tetragonal Ga5Co4Mg (P4/mmm, tetragonal); r2SCAN; modulus of rigidity 52.8 GPa; tensile modulus 139 GPa; Poisson's coefficient ν 0.32; ρ 7.83 g/cm³; B 126 GPa; elastic anisotropy (universal index) 0.41
rhombohedral TiIn2NiO6 (R3, rhombohedral); r2SCAN+U; modulus of rigidity 75.2 GPa; tensile modulus 198 GPa; Poisson's coefficient ν 0.31; ρ 6.34 g/cm³; B 174 GPa; elastic anisotropy (universal index) 0.18
CsK2Ag2H4I4F5 (P-42m); r2SCAN; modulus of rigidity 7 GPa; tensile modulus 19 GPa
orthorhombic AlMn4B5 (Cmcm, orthorhombic); r2SCAN; modulus of rigidity 152 GPa; tensile modulus 346 GPa
La3YMg4 (P4/mmm); r2SCAN; modulus of rigidity 22.0 GPa; tensile modulus 55.0 GPa; Poisson's coefficient ν 0.25; ρ 4.10 g/cm³; B 36.2 GPa; elastic anisotropy (universal index) 2.8
orthorhombic Mn2ErB6 (Immm, orthorhombic); r2SCAN; modulus of rigidity 179 GPa; tensile modulus 418 GPa
Ba3Zn5In2O11 (F-43m); r2SCAN; modulus of rigidity 47.2 GPa; tensile modulus 124 GPa; Poisson's coefficient ν 0.32; ρ 6.38 g/cm³; B 113 GPa; elastic anisotropy (universal index) 0.41
trigonal Co2ZnF6 (P-31m, trigonal); r2SCAN+U; modulus of rigidity 39.4 GPa; tensile modulus 106 GPa; Poisson's coefficient ν 0.34; ρ 4.82 g/cm³; B 107 GPa; elastic anisotropy (universal index) 0.60
orthorhombic Al3GaY2 (Pmm2, orthorhombic); r2SCAN; modulus of rigidity 60.3 GPa; tensile modulus 144 GPa; Poisson's coefficient ν 0.19; ρ 4.37 g/cm³; B 72.9 GPa; elastic anisotropy (universal index) 1.3
Sr2BeSi2O7 (P-421m); r2SCAN; modulus of rigidity 63 GPa; tensile modulus 160 GPa
rocksalt ZnO (Fm-3m, cubic); r2SCAN; modulus of rigidity 74.6 GPa; tensile modulus 198 GPa; Poisson's coefficient ν 0.33; ρ 6.96 g/cm³; B 193 GPa; elastic anisotropy (universal index) 0.47; vs experiment: density 6.91 g/cm³ (rock salt), bulk modulus 191 GPa (powder, 300 K, X-ray P-V-T Birch-Murnaghan fit); ZnO (P63mc): Young's modulus 123.5 GPa (polycrystal, 298 K); ZnO (wurtzite, P63mc): Poisson's ratio 0.35 (single crystal, average computed from measured stiffnesses); ZnO (zincite, P63mc): shear modulus 44.2 GPa (polycrystal, 298 K, 99% dense, ultrasonic interferometry)
orthorhombic Zr3P2 (Pnma, orthorhombic); r2SCAN; modulus of rigidity 78.1 GPa; tensile modulus 199 GPa; Poisson's coefficient ν 0.27; ρ 5.94 g/cm³; B 146 GPa; elastic anisotropy (universal index) 0.30
SrRhIrB2 (I-4m2); r2SCAN; modulus of rigidity 70.8 GPa; tensile modulus 174 GPa; Poisson's coefficient ν 0.23; ρ 8.30 g/cm³; B 93.2 GPa; elastic anisotropy (universal index) 2.3
orthorhombic Sc6SbS4 (Cmcm, orthorhombic); r2SCAN; modulus of rigidity 44 GPa
cubic AlRh2Li (Fm-3m, cubic); r2SCAN; modulus of rigidity 77 GPa; tensile modulus 200 GPa
DySnO3Cl (C2/m); r2SCAN+rVV10; modulus of rigidity 38 GPa; tensile modulus 100 GPa